Computed values

| Formula | Symmetry | Case | experiment | Functional | Remark | Result |
|---|---|---|---|---|---|---|
| monoclinic C14H10 | P21 | at 2 GPa | C14H10 (P21) at ambient pressure: highest zone-centre phonon 3088 cm⁻¹ (295 K, Raman scattering) | r2SCAN+D3(BJ) | without LO-TO splitting | ω_max(Γ) 3238 cm⁻¹ |
| monoclinic Ca2NiMnCm2O8 | Cm | - | - | r2SCAN+U | - | electron effective mass m* 6.50 m_0 |
| triclinic C18H16Cl2N4O2S2 | P-1 | - | - | r2SCAN+rVV10 | - | E above hull 242 meV/atom; cohesive energy Ec 4.92 eV/atom; mass density 1.65 g/cc |
| cubic YF3 (yttrium fluoride) | Pm-3m | - | - | DFT (r2SCAN) | - | theoretical band gap Eg 8.0 eV |
| rhombohedral FeAuF6 (iron gold fluoride) | R-3 | -1.6% biaxial strain in the (10-10) plane | - | hybrid DFT (HSE06) | without LO-TO splitting | ω_max(Γ) 592 cm⁻¹ |
| cubic ordered Mg0.25Cd0.75S | P-43m | - | - | r2SCAN and r2SCAN+rVV10 | - | static relative permittivity 8 |
| wurtz-stannite copper zinc silicon sulfide (110) with a δ-NbN(100) overlayer | - | - | - | r2SCAN+rVV10 | this method failed a lab check: work of separation | work of separation (WoS) 0.842 J m⁻² |
| monoclinic K2Ti2O5 (potassium titanium oxide) | C2/m | - | - | DFT (r2SCAN) | - | band center of the strongest IR absorption 468 cm⁻¹; integrated intensity of the strongest infrared absorption band 2243 km/mol; summed IR intensity ΣI_IR 8378 km/mol; highest infrared-active longitudinal optical mode frequency 937 cm⁻¹ |
| monoclinic BaEu2F8 (barium europium fluoride) | C2/m | - | - | DFT (r2SCAN) | - | theoretical band gap Eg 1.0 eV |
| tetragonal TaAu2 intermetallic | I4/mmm | - | - | HISS | - | frequency of the lowest Γ-point optical mode (negative values denote imaginary frequencies) 123.0 cm⁻¹ |
| monoclinic Ca2PtPuO6 (calcium platinum plutonium oxide) | C2/m | - | - | DFT (r2SCAN) | - | E above hull 69 meV/atom; cohesive energy Ec 5.57 eV/atom; mass density 7.25 g/cc; formation energy with SOC -2.601 eV/atom |
| Na2CuH3 | Cmce | H vacancy, site 8f at 0 0.16 0.95 | - | r2SCAN with HSE06 band edges | further charges may be stable | emission FWHM at 300 K for electron capture in charge state +1 0.50 eV |